Computed values

Cu4S3 [I4_1/amd] by PBEsol -> formation energy -0.05 eV per atom
Li3O4V [I-42m] by DD-RSH-CAM -> calculated band gap 8.19 eV [experimental value: Li3O4V (Pmn21): optical gap 3.87 eV (single crystal, UV-visible transmission edge)]
Al3FeHf2 [P6_3/mmc] by r2SCAN -> mean Bader charge (Hf) 1.07 e, mean Bader charge (Fe) -1.83 e, mean Bader charge (Al) -0.10 e
P-6m2 molybdenum phosphide (10-11) on an Imma zinc orthostannate (100) [spinel (110)] substrate by r2SCAN+rVV10 (remark: this method failed a lab check: work of separation) -> work of separation 2.17 J/m²
Y4PtAu3 [Pmm2] by r2SCAN -> mean Bader charge (Y) 1.74 e, mean Bader charge (Pt) -1.90 e, mean Bader charge (Au) -1.69 e
RhPtGe2 [Pmc21] by r2SCAN -> unscreened plasma energy of free electrons 3.85 eV, least unscreened plasma energy over polarisations 2.77 eV, lowest plasmon 19.32 eV, sunlight absorbed by an opaque piece 50 %, daylight through a 10 nm film 20 %, width of hyperbolic range 0.15 eV
CoHfNiSn [F-43m] by r2SCAN + spin-orbit coupling -> orbital moments (spins along [1 −1 1], Co) 0.067 μB, orbital moments (spins along [1 −1 1], Ni) 0.014 μB, orbital moments (spins along [110], Co) 0.073 μB, orbital moments (spins along [110], Ni) 0.013 μB
AuCa2Pd4Sn3 [P-4m2] by r2SCAN -> permittivity at 633 nm (ε1) -11, permittivity at 633 nm (ε2) 9.2